Calculated properties

amorphous Ag5Se70Te25 by r²SCAN+rVV10 (remark: a learned potential made the glass; this method failed its lab check; its conductivities tend to be low) → kAF (T = 100 K) 0.132 W/m·K, kAF (T = 150 K) 0.137 W/m·K, kAF (T = 200 K) 0.138 W/m·K, kAF (T = 250 K) 0.139 W/m·K, kAF (T = 400 K) 0.140 W/m·K, kAF (T = 500 K) 0.140 W/m·K
(01-15) Pb2FeOsO6 surface in R3 by DFT (r2SCAN) → surface energy γ 0.91 J/m2
GaP channel with an a-SiO0.8N0.8 dielectric by dielectric-dependent PBE0 (remark: a learned potential made the glass; this method failed its lab check) → computed insulator band gap 6.428 eV
Ca2Pt2In in Immm by DFT (r2SCAN) → L* value 76, CIE a* -4, b* coordinate in CIELAB colour space 14, C*ab 15
Zr4Ni in C2/m by DFT (r2SCAN) → first-neighbor distance r(Zr–Ni) 2.73 angstrom
Pd3Tl2S2 in R-3m by DFT (PBEsol) → bulk modulus B0 70 GPa
Pm-3m PdCu3(100) on P-3m1 ZrS2(0001) by r²SCAN+rVV10 → shortest interfacial contact distance 2.21 angstrom, interface dipole -0.79 eV
PtAs in P21/c by DFT (r2SCAN) → formation energy -0.38 eV per atom
Ca2MgSb2 in Cmc21, at 600 K by r²SCAN+rVV10 → frequency below which phonons contribute 50% of κL 38 cm⁻¹, frequency below which phonons contribute 90% of κL 97 cm⁻¹
SrCa2Te3 in Immm by r²SCAN+rVV10 → energy separation between the two highest valence bands 0.00 eV
YTiAg4 in Cmmm by hybrid DFT (HSE06) → magnetic moment per atom 0.19 μ_B/atom
WMnNi6 in P4/mmm by DFT (r2SCAN) → bulk modulus B0 220 GPa
MgGeN2 in I-42d, at 300 K by DFT (r2SCAN) → lattice thermal conductivity (kL) 67 W/m·K, lattice thermal conductivity κl in the absence of isotopic disorder 75 W/m·K, κL at 100 nm grain size 26 W/m·K, lattice thermal diffusivity 28 mm²/s, volumetric heat capacity at constant volume 2.42 MJ/(m³ K), heat-capacity-weighted anharmonic linewidth-to-frequency ratio in percent 0.37
RbLiMgSe2 in I-4m2 by SevenNet-0 (machine-learned potential) → atomic volume 27.1 A^3/atom
SmRh2Si2 in I4/mmm by DFT (r2SCAN) → ρλ product along the least favorable axis 19.0 ×10⁻¹⁶ Ω m²
CaNiRu in Imma by DFT (r2SCAN) → optical absorption per unit volume of a small spherical particle in water between 400 and 700 nm 16 μm²/μm³, optical absorption per unit volume of a small spherical particle in water between 700 and 1350 nm 3.8 μm²/μm³
WRh in P4/mmm by DFT (r2SCAN) → density of states at the Fermi level with spin-orbit coupling 0.44 per eV per atom, atomization energy per atom with SOC 6.57 eV per atom
cinnabar-type HgSe in P3121, on the lattice of CdSe by DFT (r2SCAN) → mean nearest-neighbor separation 2.529 angstrom, ⟨d⟩ from the Hg site to its 4 NNs 2.792 angstrom
Zr3N4 in R-3m by DFT (r2SCAN) → Pugh ratio (K/G) 2.77, speed of longitudinal sound waves 7.07 km/s, shear-wave speed cs 3.49 km/s, average sound speed v_avg 3.92 km/s, characteristic Debye temperature Θ 505 K, minimum phonon thermal conductivity 1.5 W/m·K
Ba2Cu2TeSF2 in P4mm, electrons by r²SCAN + spin-orbit coupling → S at carrier concentration 1e+18 cm⁻³ and T = 900 K -562 uV/K, S at carrier concentration 1e+19 cm⁻³ and T = 900 K -365 uV/K, S at carrier concentration 1e+20 cm⁻³ and T = 900 K -185 uV/K, S at carrier concentration 1e+21 cm⁻³ and T = 900 K -102 uV/K
Cr4Ru in I4/m, (100) surface, 12.8 Å film by DFT (r2SCAN) → mean nearest-neighbor separation 2.379 angstrom, film thickness (nucleus to nucleus) 11.76 angstrom, closest atom–atom distance 2.251 angstrom
KCl(100) grown on MgTe(10-10) by r²SCAN+rVV10 → ideal work of separation (W_sep) 0.337 J/m2, shortest interfacial contact distance 2.44 angstrom, interface dipole -1.99 eV
LaRhAl4 in Pmma by DFT (r2SCAN) (remark: metallic, and in good metals electrons carry most of the heat) → Pugh ratio (K/G) 1.61, speed of longitudinal sound waves 5.82 km/s, shear-wave speed cs 3.39 km/s, average sound speed v_avg 3.76 km/s, characteristic Debye temperature Θ 419 K, minimum phonon thermal conductivity 0.98 W/m·K
Ba3NdIrO6 in R-3c by DFT (r2SCAN) → atomic volume 16.6 A^3/atom
C4H3BrN2 in P21/c by r²SCAN+D3(BJ) → atomic volume 12.2 A^3/atom; vs measured: volume 12.61 Å³/atom (193 K, diffraction)
Cs4AuBr7 in C2/m by r²SCAN+rVV10 → per-atom electron population of the occupied Cs(5p) states 6.0, mean energy of the filled cesium 5p states measured from the Fermi level -7.70 eV, per-atom electron population of the occupied Au(5d) states 9.5, mean energy of the filled gold 5d states measured from the Fermi level -3.89 eV, per-atom electron population of the occupied Br(4p) states 5.5, mean energy of the filled bromine 4p states measured from the Fermi level -2.22 eV
Sr2C2I in P-1 by r²SCAN+rVV10 → interband ε2 at 0.5 eV 14, interband ε2 at 0.75 eV 5.0, interband ε2 at 1 eV 4.9, interband ε2 at 1.25 eV 5.1, interband ε2 at 1.5 eV 2.7, interband ε2 at 2 eV 3.3
Ca4Ir7Sb6 in Im-3m by PBEsol + spin-orbit coupling → bulk resistivity at room temperature 120.0 μΩ-cm
Cs3KZn2Sn2 in Pm by DFT (r2SCAN) → atomic volume 42.0 A^3/atom
Sb2Se2Te in R-3m, -3% uniaxial strain along [0001] by rev-vdW-DF2 → unit-cell edge length a 4.191 angstrom, lattice parameter c 28.12 angstrom, theoretical density 6.164 g/cc, mean nearest-neighbor separation 2.906 angstrom, minimum distance from Sb to its nearest neighbors 2.842 angstrom, longest Sb bond length in the first coordination shell 3.162 angstrom; vs measured: unstrained Sb2Se2Te (hexagonal, R-3m): a = 4.12, c = 29.5 Å (single crystal, approximate, end of single-phase solid solution range)
Ba4SrIr3O12 in C2/m by DFT (r2SCAN) → mean atoms-in-molecules (AIM) basin volume for Ba 23.8 Å^3, mean atoms-in-molecules (AIM) basin volume for Sr 15.1 Å^3, mean atoms-in-molecules (AIM) basin volume for Ir 11.3 Å^3, mean atoms-in-molecules (AIM) basin volume for O 13.6 Å^3
La3Zn2Al in P4/mmm by DFT (r2SCAN) → magnetic moment per atom 0.06 μ_B/atom